crystal, space group, system, lab value, method, linear specific heat coefficient γ [mJ/(mol K²)]
RhIr7, Fm-3m, -, -, PBEsol+DMFT, 21.040
VSe3, Cmcm, at 1 GPa, -, PBEsol+DMFT, 4.440
Hf₂ZrTa₃Mn₆, Cmmm, -, -, PBEsol+DMFT, 34.58
Ba₃CaTi₄O₁₀, I4/mmm, -, -, PBEsol+DMFT, 32.09
L12 TaRh₃, -, -3.6% uniaxial strain along [110], -, PBEsol+DMFT, 5.240
Ni₃Au₄, I4/mmm, +1.2% uniaxial strain along [100], -, PBEsol+DMFT, 34.538
CsFe₂As₂, I4/mmm, -, "Sommerfeld coefficient 184 mJ/(mol K²) (from 1.9 to 10 K, from the normal-state heat capacity, on a single crystal)", PBEsol+DMFT, 28.550
TiV₂Ta₃Ge₃, Amm2, +6.75% shear strain between [001] and [100], -, PBEsol+DMFT, 36.945
FeB₄ (iron tetraboride), Immm, -, FeB4 (Pnnm): Sommerfeld coefficient 10.2 mJ/(mol K²) (from the specific heat), PBEsol+DMFT, 2.250
RuNi₁₂Ga₃, P4/mmm, -, -, PBEsol+DMFT, 70.56
Pt₄CoAl₅, P4/mmm, on the lattice of Rh4CoAl5, -, PBEsol+DMFT, 11.33
TiPt₂CoGe₂, P6̄m2, at 6 GPa, -, PBEsol+DMFT, 22.128